With DFT-r2SCAN, we obtain for BaMgIrSi [P4/nmm] a mean Bader atomic volume of barium of 31.6 Å3, a mean Bader atomic volume of magnesium of 36.3 Å3, a mean Bader atomic volume of iridium of 22.9 Å3 and a mean Bader atomic volume of silicon of 19.0 Å3.
With r2SCAN+rVV10, we obtain for AlAsBr$_6$ [C2/m] an Al–Br nearest-neighbor distance of 2.25 Å and an As–Br nearest-neighbor distance of 2.32 Å.
With r2SCAN+rVV10, we obtain for K$_2$CuMnSe$_4$ [Fddd] a density of electronic states at ε$_F$ of 0.065 per eV per atom.
With DFT-HSE06, we obtain for MoCu2 [P6/mmm] a lowest optical-branch frequency at the BZ center (negative for an imaginary mode) of 60.71 cm^-1.
Calculations on CaPt3B [P4mm] with SevenNet-l3i5 (machine-learned potential) yield a lowest optical-branch frequency at the BZ center (negative for an imaginary mode) of 76.49 cm^-1.
Calculations on Ba$_3$Pt$_4$As$_4$ [Immm] with DFT-r2SCAN yield a calculated energy gap of 0.00 eV.
With r2SCAN+U, we obtain for CaCrGe$_2$O$_6$ [P2$_1$/c] a m*$_h$,b of 5.3 m_e.
With DFT-HSE06, we obtain for AgReO$_4$ [I4$_1$cd] (remark: doubtful: it relaxed to a cell whose proportions differ from the given one's by over 8%) a cell volume per atom of 18.4 Å³ per atom. As measured, AgReO4 (I41/a) has a volume of 14.18 Å³/atom (297 K, diffraction).